Calculated properties

Q: What does r2SCAN meta-GGA give for Pd(i) diffusion in zinc blende BAs (q=0) (remark: this method missed its lab check)?
A: The migration barrier (in all three dimensions) is 1.06 eV.

Q: What does DFT-LDA give for Ge2SnS3 in P-3m1?
A: The shear modulus (Hill average) is 47.64 GPa, the Young's modulus (Hill average) is 116.9 GPa, the elastic constant C11 is 129.5 GPa, the elastic constant C12 is 27.94 GPa, the elastic constant C13 is 53.29 GPa and the elastic constant C33 is 113.9 GPa.

Q: What does r2SCAN+U give for CrWO4 in Cmmm?
A: The magnon bandwidth is 140 meV.

Task: estimate the HSE06 hybrid DFT result for AlBN2 in R3m, no. 160 (under 10 GPa pressure).
Answer: computed smallest direct gap 5.196 eV

Task: estimate the r2SCAN with HSE06 band edges result for H in an interstitial position (H(i)) in LaAlO3 in Cmcm, no. 63.
Answer: transition level above valence band (+1/-1) 3.96 eV and transition level below conduction band (+1/-1) 2.12 eV

Q: What does r2SCAN+rVV10 give for Rb4NaCe3S8 in R-3m?
A: The states at the Fermi level per eV per atom of its element (Ce 5d) is 0.007, the states at the Fermi level per eV per atom of its element (Ce 4f) is 4.86 and the states at the Fermi level per eV per atom of its element (S 3p) is 0.004.

Q: What does r2SCAN meta-GGA give for EuZnAsF in P4/nmm?
A: The mean electron mass is 0.55 electron masses.

Q: What does r2SCAN+rVV10 give for Ag(C4H4N2)(NO2) in C2/c, no. 15?
A: The hole mass (along c) is 0.99 m_e, the hole mass (along b) is 5.7 m_e and the hole mass (normal to the bc plane) is 14 m_e.

Task: estimate the r2SCAN meta-GGA result for Pd5CuAl4 in P4/mmm, no. 123.
Answer: elastic constant (C11) 194 GPa, elastic constant (C12) 165 GPa, elastic constant (C13) 156 GPa, elastic constant (C33) 202 GPa, elastic constant (C44) 91.6 GPa and elastic constant (C66) 94.4 GPa

Q: What does PET-OMat-S (machine-learned potential) give for AuCuNiSn in Ama2, no. 40?
A: The shear modulus (Hill average) is 21.66 GPa, the Young's modulus (Hill average) is 61.33 GPa, the Poisson's ratio (Hill average) is 0.416, the longitudinal speed of sound in a polycrystal is 3.574 km/s, the transverse speed of sound in a polycrystal is 1.356 km/s and the elastic Debye temperature is 183.9 K.

Q: What does r2SCAN+rVV10 with HSE06 band edges give for H in an interstitial position (H(i)) in GeAsS in Pnna, no. 52 (at the allowed chemical potentials that minimize its formation energy)?
A: The formation energy with Fermi level at valence band top (charge +1) is 0.13 eV, the formation energy with Fermi level at valence band top (charge 0) is 2.53 eV and the formation energy with Fermi level at valence band top (charge -1) is 3.65 eV.

Task: estimate the DFT (PBEsol) result for cubic GeTe in Fm-3m, no. 225 (under 8 GPa pressure).
Answer: volume 22.8 Å³ per atom
In the lab, GeTe (Fm-3m) at ambient pressure shows a volume of 26.81 Å³/atom (diffraction).

Task: estimate the r2SCAN meta-GGA result for ThAu2Al2 in P4/nmm, no. 129.
Answer: plasma frequency 4.59 eV, rms Fermi velocity 6.74 ×10⁵ m/s, resistivity times mean free path 16.3 ×10⁻¹⁶ Ω m², lowest plasma frequency 3.38 eV, highest plasma frequency 5.09 eV and resistivity times mean free path along best axis 13.5 ×10⁻¹⁶ Ω m²

Q: What does r2SCAN + SOC give for holes in Sr4Nb2O9 in P6_3/m, no. 176 (remark: The holes are so heavy that they may hop rather than move in bands, which the calculation assumes)?
A: The Seebeck coefficient at 300 K (doping 1e+18 per cm³) is 755 μV/K, the Seebeck coefficient at 300 K (doping 1e+19 per cm³) is 557 μV/K, the Seebeck coefficient at 300 K (doping 1e+20 per cm³) is 358 μV/K and the Seebeck coefficient at 300 K (doping 1e+21 per cm³) is 161 μV/K.

Q: What does HSE06+D3 give for C2HgN2O2 in Cmce, no. 64 (under 1.5 GPa pressure)?
A: The lattice constant a is 5.398 Å, the lattice constant b is 10.67 Å, the lattice constant c is 7.172 Å, the density is 4.578 g/cm³, the mean distance to the nearest neighbour is 1.301 Å and the shortest distance from Hg to its first shell of neighbours is 2.022 Å.
When C2HgN2O2 (Cmce) at ambient pressure is measured, the density is 4.42 g/cm³ (fulminate). When C2HgN2O2 (Cmce) is measured, a = 5.47, b = 10.376, c = 7.7 Å (295 K, X-ray diffraction, on the paper's own axes).

Task: estimate the r2SCAN meta-GGA result for In7GeIrO8 in F-43m, no. 216 (remark: signs depend on the cell's orientation).
Answer: piezoelectric stress coefficient (e14) -0.47 C/m²

Q: What does r2SCAN meta-GGA give for La2Cu3Al5 in Ibam?
A: The wavelength (dip in reflectance) is 740 nm and the reflectance (dip in reflectance) is 49 %.

Task: estimate the HSE06 hybrid DFT result for kesterite Ag2ZnSnTe4.
Answer: energy of formation -0.34 eV per atom

Task: estimate the r2SCAN+rVV10 result for ScTe3 in Cmcm, no. 63.
Answer: nearest neighbours (Te–Te) 3.00 Å and nearest neighbours (Sc–Te) 3.01 Å

Q: What does r2SCAN meta-GGA give for BiSc6Se4 in Cmcm, no. 63?
A: The computed band gap is 0.00 eV.

Q: What does r2SCAN+rVV10 give for Tl3PaSb3S8 in R-3m, no. 166?
A: The electrons per atom (filled shells, Tl 6s) is 1.9, the band centre from the Fermi level (filled shells, Tl 6s) is -5.68 eV, the electrons per atom (filled shells, Tl 6p) is 0.9, the electrons per atom (filled shells, Pa 6d) is 2.5, the electrons per atom (filled shells, Pa 5f) is 1.8 and the band centre from the Fermi level (filled shells, Pa 5f) is -1.42 eV.

Q: What does DFT (PBEsol) give for Fe6AlGe in P-6m2, no. 187 (FM)?
A: The transverse speed of sound in a polycrystal is 3.038 km/s and the elastic Debye temperature is 448.7 K.

Task: estimate the r2SCAN meta-GGA result for Mg4ScNb3N8 in R-3m, no. 166.
Answer: absorption of a small sphere in water (400 to 700 nm) 4.3 μm²/μm³ and absorption of a small sphere in water (700 to 1350 nm) 18 μm²/μm³

Q: What does HSE06 hybrid DFT give for a random solid solution of GdxY1−xVO3 (x = 0.75) in Pnma, no. 62?
A: The computed band gap is 2.36 eV.

Task: estimate the r2SCAN meta-GGA result for LuPaO4 in P4/mmm.
Answer: field gradient Vzz (O) -0.90 ×10²¹ V/m², field gradient's asymmetry (O) 0.90, quadrupole coupling size (O) 0.557 MHz and highest NQR line (O) 0.150 MHz

Task: estimate the HSE06 hybrid DFT result for Cu2InAlS4 in I-42m, no. 121.
Answer: computed widest gap near the Fermi level 1.804 eV and computed gap between filled and empty levels 1.804 eV

Task: estimate the r2SCAN meta-GGA result for hexagonal BaI2.
Answer: refractive indices for light polarised (across c) 2.046 and refractive indices for light polarised (along c) 2.014

Q: What does r2SCAN + SOC give for Cu3Au-type TiPt3 (remark: The undoped crystal's own electrons and holes change the coefficient by 10 μV/K or more up to 10²¹ per cm³ at 300 K, up to 10²¹ at 600 K and up to 10²¹ at 900 K, and the second set's often at heavier doping and lower temperature too. Those values, of which some even have their sign reversed, hang on the overlap, and on giving electrons and holes the same relaxation time. HSE06 gives these bands no gap)?
A: The undoped carriers of each sign (300 K) is 9.8e+20 per cm³, the undoped carriers of each sign (600 K) is 1.2e+21 per cm³ and the undoped carriers of each sign (900 K) is 1.5e+21 per cm³.

Q: What does r2SCAN meta-GGA give for LiCu2F4 in P2_1/m, no. 11?
A: The energy above hull is 99 meV/atom, the cohesive energy is 3.83 eV/atom and the density is 4.48 g/cm³.

Q: What does r2SCAN+rVV10 give for C6H6BBrO2 in P-1, no. 2?
A: The bulk modulus is 12 GPa.

Task: estimate the r2SCAN+rVV10 result for a nanosheet of CoTeBr in C2/m, no. 12 (thickness of 5 layers).
Answer: cleavage energy 0.32 J/m²

Task: estimate the r2SCAN meta-GGA result for Mg4Ni3Cu in P4/mmm, no. 123.
Answer: quadrupole coupling size (Cu) 1.56 MHz and highest NQR line (Cu) 0.779 MHz